First-principles data

We ran r²SCAN on hexagonal Rh3W (P6_3/mmc) and found that its electron phonon coupling lambda is 0.41, its three lowest branches share of lambda is 12 %, its superconducting temperature is 0.49 K, its superconducting temperature anisotropic is 0.60 K, its superconducting temperature by McMillan's formula is 0.54 K and its superconducting temperature by Allen and Dynes formula is 0.55 K.
We ran r²SCAN on tetragonal ordered Ba0.2Sr0.8NbO3 (P4/mmm) and found that its unscreened plasma energy of free electrons is 4.73 eV, its least unscreened plasma energy over polarisations is 4.65 eV, its lowest plasmon is 2.21 eV, its width of clear window above plasmon is 0.57 eV, its plasmonic quality −ε1/ε2 at 633 nm is 4.8 and its sunlight absorbed by an opaque piece is 35 %.
We ran HSE06 + spin-orbit coupling on electrons in the conduction band of triclinic CaS2O3·6H2O (P-1) and found that its highest power factor over relaxation time (300 K) is 3.3 ×10¹⁰ W/(m K² s), its highest power factor over relaxation time (600 K) is 7.0 ×10¹⁰ W/(m K² s) and its highest power factor over relaxation time (900 K) is 8.8 ×10¹⁰ W/(m K² s).
When Sc2MnTeO8 (Cmmm) (spins alternating (110) planes) is calculated with r²SCAN, the net magnetic moment is 0.00 μB per atom.
We ran r²SCAN on a (11-21)-oriented hexagonal AgYSi surface (P-62m) (top layer 2 Si, then 2 Y) and found that its work function is 3.96 eV.
We ran PBEsol on AlB2-type chromium diboride (P6/mmm) and found that its bulk modulus is 256 GPa. In the lab, CrB2 (P6/mmm) shows a bulk modulus of 230 GPa (powder, high-pressure X-ray diffraction).
When tetragonal germanium(IV) sulfide (I-42d) is calculated with the study of doping limits (r²SCAN, against HSE06's band edges), the p-type doping limit above the valence-band top is 0.20 eV and the n-type doping limit below the conduction-band bottom is 0.48 eV.
When orthorhombic IrBaSi (Cmce) is calculated with r²SCAN, the elastic constant (C11) is 84.5 GPa, the elastic constant (C12) is 31.2 GPa, the elastic constant (C13) is 30.9 GPa, the elastic constant (C22) is 175 GPa, the elastic constant (C23) is 118 GPa and the elastic constant (C33) is 171 GPa.
We ran r²SCAN on orthorhombic ordered Ba0.5Sr0.5PdTl2 (Amm2) and found that its colour CIELAB (L*) is 79, its colour CIELAB (a*) is -1, its colour CIELAB (b*) is 0.00 and its colour CIELAB (C*) is 1.
When orthorhombic U2YO6 (Immm) is calculated with r²SCAN, the volume is 12.9 Å³ per atom.
When Zr3PdPt2Ga2Al (Amm2) is calculated with r²SCAN, the states at the Fermi level per eV per atom of its element (Zr 4d) is 0.38, the states at the Fermi level per eV per atom of its element (Pd 4d) is 0.068, the states at the Fermi level per eV per atom of its element (Pt 5d) is 0.13, the states at the Fermi level per eV per atom of its element (Ga 4s) is 0.015, the states at the Fermi level per eV per atom of its element (Ga 4p) is 0.12 and the states at the Fermi level per eV per atom of its element (Al 3p) is 0.098.
When monoclinic TaLiAs2O6 (C2) is calculated with r²SCAN, the mean electron effective mass is 2.70 electron masses.
We ran r²SCAN on tetragonal BiAg2Sc (P4/mmm) and found that its reflectance (450 nm) is 52 %, its reflectance (550 nm) is 52 %, its reflectance (633 nm) is 55 % and its reflectance (650 nm) is 55 %.
We ran r²SCAN+U on tetragonal Mn2CoZnO4 (I-42m) and found that its formation energy is -1.70 eV per atom.
When cubic Cu3Pt (Pm-3m) (-1.2% biaxial strain in the (001) plane) is calculated with LDA, the density of states within about 0.2 eV of the Fermi level is 0.470 states/eV per atom.
When hexagonal AlGaTi (P-6m2) is calculated with PET-OMAD-S (machine-learned potential), the lowest optical phonon at the zone centre (negative if imaginary) is 113.9 cm⁻¹.
We ran r²SCAN, from the Fermi surface on orthorhombic Al3Ge (Pmma) and found that its mean plasma frequency is 6.72 eV.
When B20 AlPt (P2_13) (+2.4% uniaxial strain along [111]) is calculated with MACE-MPA-0 (machine-learned potential), the energy relative to the unstrained cell is 4.462 meV/atom and the uniaxial stress, positive in tension is 3.936 GPa.
When LiAlP2S6 (P-31c) is calculated with HSE06+D3, the volume is 18.6 Å³ per atom.
We ran PET-MAD-S 1.6 (machine-learned potential) on cubic AlAuZr (F-43m) and found that its shear modulus (Hill average) is 37.68 GPa, its Young's modulus (Hill average) is 102.8 GPa, its elastic constant C11 is 167.6 GPa, its elastic constant C12 is 105.4 GPa, its elastic constant C44 is 42.85 GPa and its Poisson's ratio (Hill average) is 0.364.
When orthorhombic Cu4Hf2ScSi4 (Immm) is calculated with r²SCAN, the states at Fermi level with spin-orbit coupling is 0.32 per eV per atom and the cohesive energy with spin-orbit coupling is 5.14 eV/atom.
When triclinic Nb2Tl4S11 (P-1) is calculated with r²SCAN, the r2SCAN gap without the coupling is 1.32 eV.
When rhombohedral CoK3Rb3F8 (R-3m) is calculated with r²SCAN+U, the distance to the next valence band of its spin is 0.00 eV and the distance to the valence top of the other spin is 0.90 eV.
When Na6I5Cl (C2/m) is calculated with r²SCAN+rVV10, the energy above hull is 19 meV/atom, the cohesive energy is 2.85 eV/atom, the density is 3.62 g/cm³ and the formation energy with spin-orbit coupling is -1.553 eV/atom.
We ran r²SCAN on orthorhombic Ti3PN (Cmcm) and found that its colour CIELAB (L*) is 79, its colour CIELAB (a*) is 0.00, its colour CIELAB (b*) is 6 and its colour CIELAB (C*) is 6.
We ran r²SCAN on Nb2CoTa5 (Imm2) and found that its density of states within about 0.2 eV of the Fermi level is 0.927 states/eV per atom.
We ran r²SCAN on monoclinic Ga3ZnIr2Ca2 (Cm) (remark: metallic, and in good metals electrons carry most of the heat) and found that its bulk over shear modulus is 2.18, its longitudinal sound speed is 3.46 km/s, its transverse sound speed is 1.85 km/s, its mean sound speed is 2.06 km/s, its Debye temperature is 229 K and its minimum lattice thermal conductivity is 0.55 W/(m K).
When monoclinic CrRb2CsCl6 (P2_1/c) is calculated with r²SCAN+U+rVV10, the formation energy is -1.93 eV per atom.
We ran r²SCAN on monoclinic Tm2Na2B2TeO10 (P2_1/c) (at 300 K) and found that its cubic forces at classical thermal displacements percent of harmonic is 14, its four phonon percent of heat carrying phonons scattering is 9 and its tunnelling percent of conductivity is 10.
When orthorhombic CuTmB5O10 (Ibam) is calculated with r²SCAN, the effective density of valence states at 300 K is 2.5e+20 per cm³, the distance to the next valence band of its spin is 0.03 eV and the distance to the valence top of the other spin is 0.22 eV.
When monoclinic ordered La2Pt2Mg0.5Cd0.5 (C2/m) is calculated with r²SCAN, the density is 10.19 g/cm³, the mean distance to the nearest neighbour is 2.871 Å, the lattice constant a is 7.582 Å, the lattice constant b is 8.594 Å, the lattice constant c is 7.580 Å and the β of the conventional cell is 103.6 °.
When tungsten incorporated on the lanthanum site (W_La) in a-La2O3 (mean over sites) is calculated with HSE06 (remark: this method missed its lab check; a learned potential made the glass; only 1 of 4 sites gave a value), the vertical level above valence band (charge +1 to 0) is 4.70 eV, the vertical level below conduction band (charge +1 to 0) is 0.12 eV, the vertical level above valence band (charge 0 to -1) is 4.94 eV and the vertical level below conduction band (charge 0 to -1) is -0.12 eV.